Simulation summary

Au3 Ge1 (I4/mmm) / r2SCAN / rigidity modulus 10.1 GPa / E 29.5 GPa / Poisson coefficient 0.46 / density 15.6 g/cm^3 / bulk modulus 126 GPa / elastic anisotropy (universal index) 4.3
Rh1 Sc8 Zn2 (C2/m) / r2SCAN / rigidity modulus 30.8 GPa / E 80.9 GPa / Poisson coefficient 0.32 / density 4.27 g/cm^3 / bulk modulus 73.0 GPa / elastic anisotropy (universal index) 1.1
strontium arsenate (R-3m) / r2SCAN / rigidity modulus 44 GPa / E 115 GPa
Ag1 Ga5 Y1 (P4/mmm) / r2SCAN / rigidity modulus 27.5 GPa / E 73.3 GPa / Poisson coefficient 0.33 / density 6.68 g/cm^3 / bulk modulus 72.1 GPa / elastic anisotropy (universal index) 0.46
As2 La3 N3 Ni2 (I4/mmm) / r2SCAN / rigidity modulus 69.7 GPa / E 179 GPa / Poisson coefficient 0.28 / density 7.30 g/cm^3 / bulk modulus 134 GPa / elastic anisotropy (universal index) 0.15
Mo1 O6 Ta2 (P4₂/mnm) / r²SCAN+U / rigidity modulus 92.8 GPa / E 245 GPa / Poisson coefficient 0.32 / density 8.56 g/cm^3 / bulk modulus 226 GPa / elastic anisotropy (universal index) 2.1
Mo1 Ti1 Zn6 (P4/mmm) / r2SCAN / rigidity modulus 74.7 GPa / E 189 GPa / Poisson coefficient 0.26 / density 7.82 g/cm^3 / bulk modulus 133 GPa / elastic anisotropy (universal index) 0.54
silver trifluoride (P6₁22) / r2SCAN / rigidity modulus 14.4 GPa / E 38.3 GPa / Poisson coefficient 0.33 / density 4.86 g/cm^3 / bulk modulus 35.7 GPa / elastic anisotropy (universal index) 1.1
Ir1 Nb1 Ti4 (C2/m) / r2SCAN / rigidity modulus 61.0 GPa / E 162 GPa / Poisson coefficient 0.33 / density 8.09 g/cm^3 / bulk modulus 155 GPa / elastic anisotropy (universal index) 0.08
KPrO2 (R-3m) / r2SCAN / rigidity modulus 43.6 GPa / E 110 GPa / Poisson coefficient 0.26 / density 4.84 g/cm^3 / bulk modulus 72.0 GPa / elastic anisotropy (universal index) 0.77
Pt9 Sc2 V1 (P4/mmm) / r2SCAN / rigidity modulus 103 GPa / E 269 GPa / Poisson coefficient 0.31 / density 17 g/cm^3 / bulk modulus 230 GPa / elastic anisotropy (universal index) 0.26
Sc2 Sn1 Y1 (Cmcm) / r2SCAN / rigidity modulus 42.1 GPa / E 104 GPa / Poisson coefficient 0.23 / density 4.70 g/cm^3 / bulk modulus 64.8 GPa / elastic anisotropy (universal index) 0.61
K3Se2S (P-62m) / r2SCAN / rigidity modulus 10 GPa / E 25 GPa
La3Ni3Si7 (Amm2) / r2SCAN / rigidity modulus 73 GPa / E 180 GPa
Mg2 Sr3 Zn7 (R-3m) / r2SCAN / rigidity modulus 22.7 GPa / E 58.3 GPa / Poisson coefficient 0.28 / density 4.90 g/cm^3 / bulk modulus 44.4 GPa / elastic anisotropy (universal index) 0.21
In1 Sc1 Te3 (R3m) / r²SCAN+rVV10 / rigidity modulus 17 GPa / E 42 GPa
Ga4 Ni1 Ru1 Y2 (Amm2) / r2SCAN / rigidity modulus 36.4 GPa / E 97.3 GPa / Poisson coefficient 0.34 / density 7.20 g/cm^3 / bulk modulus 93.6 GPa / elastic anisotropy (universal index) 2.1
β-bismuth triborate (P2₁/c) / r2SCAN / rigidity modulus 51.0 GPa / E 130 GPa / Poisson coefficient 0.27 / density 5.40 g/cm^3 / bulk modulus 95.5 GPa / elastic anisotropy (universal index) 0.93 [expt.: BiB3O6 (C2): bulk modulus 38 GPa (high-pressure powder XRD); BiB3O6 (C2): density 4.9 g/cm³]
Co2 Fe1 Mn3 O24 P6 (P1) / r²SCAN+U / rigidity modulus 46.3 GPa / E 126 GPa / Poisson coefficient 0.36 / density 3.58 g/cm^3 / bulk modulus 147 GPa / elastic anisotropy (universal index) 2.3
Ba4Rh3O10 (P21/c) / r2SCAN / rigidity modulus 43.1 GPa / E 113 GPa / Poisson coefficient 0.31 / density 6.65 g/cm^3 / bulk modulus 101 GPa / elastic anisotropy (universal index) 0.07
Mg2IrPt (P4/mmm) / r2SCAN / rigidity modulus 65.5 GPa / E 171 GPa / Poisson coefficient 0.31 / density 12 g/cm^3 / bulk modulus 147 GPa / elastic anisotropy (universal index) 1.4
F1 O3 Ta1 Zn1 (P-1) / r2SCAN / rigidity modulus 36.1 GPa / E 93.0 GPa / Poisson coefficient 0.29 / density 6.81 g/cm^3 / bulk modulus 42.4 GPa / elastic anisotropy (universal index) 4.4
B2 C1 S2 Si1 (R3m) / r²SCAN+rVV10 / rigidity modulus 58 GPa / E 138 GPa
SrCa2S3 (Immm) / r2SCAN / rigidity modulus 39.6 GPa / E 96.7 GPa / Poisson coefficient 0.22 / density 2.97 g/cm^3 / bulk modulus 57.8 GPa / elastic anisotropy (universal index) 0.30
ErZnGa (P63/mmc) / r2SCAN / rigidity modulus 64.7 GPa / E 155 GPa / Poisson coefficient 0.20 / density 8.64 g/cm^3 / bulk modulus 81.8 GPa / elastic anisotropy (universal index) 0.41
MoRh5 (Cmmm) / r2SCAN / rigidity modulus 158 GPa / E 399 GPa / Poisson coefficient 0.26 / density 12.1 g/cm^3 / bulk modulus 283 GPa / elastic anisotropy (universal index) 0.33
Mg6MnVO8 (P4/mmm) / r²SCAN+U / rigidity modulus 119 GPa / E 288 GPa / Poisson coefficient 0.21 / density 4.08 g/cm^3 / bulk modulus 168 GPa / elastic anisotropy (universal index) 0.03
Ca2 Ga3 Si1 (Pmm2) / r²SCAN+rVV10 / rigidity modulus 48 GPa / E 114 GPa
Y4Ni4Ga (C2/m) / r2SCAN / rigidity modulus 22.5 GPa / E 62.3 GPa / Poisson coefficient 0.38 / density 6.34 g/cm^3 / bulk modulus 88.5 GPa / elastic anisotropy (universal index) 1.1
TiCoPtGa (F-43m) / r2SCAN / rigidity modulus 72.8 GPa / E 194 GPa / Poisson coefficient 0.33 / density 11 g/cm^3 / bulk modulus 190 GPa / elastic anisotropy (universal index) 2.1
Al2 Y3 Zn4 (C2/m) / r2SCAN / rigidity modulus 53.7 GPa / E 130 GPa / Poisson coefficient 0.21 / density 5.26 g/cm^3 / bulk modulus 73.8 GPa / elastic anisotropy (universal index) 0.49
Y4NSe2S (P2/m) / r2SCAN / rigidity modulus 63.8 GPa / E 157 GPa / Poisson coefficient 0.23 / density 5.57 g/cm^3 / bulk modulus 97.5 GPa / elastic anisotropy (universal index) 0.49